First-principles data

tetragonal CdSnP₂ (110) on top of tetragonal AlInAs₂ (112) [zincblende (110)], fit 2 | r2SCAN+rVV10 with HSE06 band edges (remark: not checked against measurements) | valence band offset (film relative to the substrate): -0.18 eV | conduction band offset (film relative to the substrate): -0.38 eV
Ba₄PbAt₄(110) surface [C2/m], t_film = 9.6 Å | N12-SX | calculated energy gap: 0.89 eV
AlNb3N4 [Pm-3m], wavelength: 800, thickness: 10 | DFT (PBEsol) | lowest principal plasma energy: 8.36 eV | second-highest principal plasma energy divided by the highest: 1 | reflectivity R(λ = 800 nm): 93 % | Q_LSP (−ε′/ε″) at 800 nm: 4.31 | CIE 1976 lightness (L*): 95 | a*: -4
RaMn₂Am₂O₇ [I4/mmm] | r2SCAN+U | net magnetization: 0.00 μB/atom
orthorhombic FeP₂ (010)/C54 RuAl₂ (111) interface, fit 3 | r2SCAN+rVV10 | interface separation energy: 2.48 J/m^2 | closest atomic contact across the interface: 2.36 angstrom | interfacial dipole: 1.06 eV
NH₄BPO₄F [P2₁3], electron transport | HSE06 + SOC | peak thermoelectric power factor per relaxation time at 300 K: 3.1 ×10¹⁰ W/(m K² s) | peak thermoelectric power factor per relaxation time at 600 K: 8.8 ×10¹⁰ W/(m K² s) | peak thermoelectric power factor per relaxation time at 900 K: 16 ×10¹⁰ W/(m K² s)
ScInS2 [P63/mmc] | r2SCANh | formation energy: -1.54 eV per atom
SrGeTe₂ [R-3m] | r2SCAN+rVV10 | B0: 44 GPa
BaAuZnGa₂ [I-4m2] | r2SCAN meta-GGA | intraband plasma frequency: 4.86 eV | square root of the mean-square Fermi velocity: 6.05 ×10⁵ m/s | resistivity–mean free path product (ρλ): 14.4 ×10⁻¹⁶ Ω m² | minimum plasma frequency: 4.65 eV | highest plasma frequency ωp in any direction: 4.96 eV | ρ × λ (best axis): 13.0 ×10⁻¹⁶ Ω m²
Ca(SeH)I [P6₃mc] | r2SCAN+rVV10 shifted to the HSE06 gap | lowest photon energy with direct absorption coefficient α_dir ≥ 1 μm⁻¹: 4.85 eV | calculated excess of the optical onset over the energy gap: 0.33 eV | lowest photon energy with direct absorption coefficient α_dir ≥ 10 μm⁻¹: 5.11 eV | linear absorption coefficient (direct transitions, 589 nm): 0.00 per μm | maximum theoretical PV efficiency for a 0.5-micrometer-thick absorber (direct absorption only): 0.0 %
Er₄OsBr₄ [C2/c] | r2SCAN+rVV10 (remark: 4f levels left out) | convex hull distance ΔE_hull: 0.0 meV/atom | mass density: 7.99 g/cm^3 | DFT+SOC formation energy: -1.483 eV per atom
post-aragonite BaCO₃ | r2SCAN meta-GGA | elastic shear modulus: 23.3 GPa | tensile modulus: 62.6 GPa | Poisson coefficient: 0.34 | mass density: 4.93 g/cm^3 | bulk modulus (K): 62.6 GPa | universal anisotropy index A^U: 7.3 [observed: BaCO3 (Pnma): bulk modulus 48 GPa (powder, high-pressure X-ray diffraction); BaCO3 (witherite, Pnma): density 4.3 g/cm³]